DFT results

Q: What does DFT-r2SCAN give for RbBrF in I4/mmm?
A: The formation enthalpy is -2.02 eV atom⁻¹.

Q: What does PET-OMat (a learned potential that was trained on PBE), at its own relaxed structure and not DFT's give for B2 GdRh?
A: The formation enthalpy is -0.77 eV atom⁻¹.
Experiment gives it a formation enthalpy of -144.8 kJ/mol (powder, direct synthesis calorimetry).

Q: What does DFT-r2SCAN give for CaNb2N3 in P63/mcm?
A: The formation enthalpy is -1.36 eV atom⁻¹.

Task: estimate the DFT-PBEsol result for Sc2Ag in I4/mmm.
Answer: formation enthalpy -0.16 eV atom⁻¹

Task: estimate the r2SCAN+rVV10 result for K4TlI5 in I4/m.
Answer: formation enthalpy -1.50 eV atom⁻¹

Task: estimate the r2SCAN+rVV10 result for Sm8Bi3O9 in I-4m2.
Answer: formation enthalpy -3.09 eV atom⁻¹

Q: What does rVV10 give for Hf3ZrSe5Te3 in P3m1?
A: The formation enthalpy is -1.09 eV atom⁻¹.

Task: estimate the DFT-r2SCAN result for Ti2Pd5 in C2/c.
Answer: formation enthalpy -0.57 eV atom⁻¹

Task: estimate the r2SCAN+rVV10 result for Cs2HgPdCl6 in I4/mmm.
Answer: formation enthalpy -1.48 eV atom⁻¹

Q: What does DFT-PBEsol give for Ba4Sb2S in I4/mmm?
A: The formation enthalpy is -1.25 eV atom⁻¹.

Q: What does PET-MAD-S 1.6 (machine-learned potential) give for InSbSe2 in C2/m?
A: The formation enthalpy is -0.43 eV atom⁻¹.

Q: What does r2SCAN+U give for Zn3V4(PO4)6 in P-1?
A: The formation enthalpy is -2.46 eV atom⁻¹.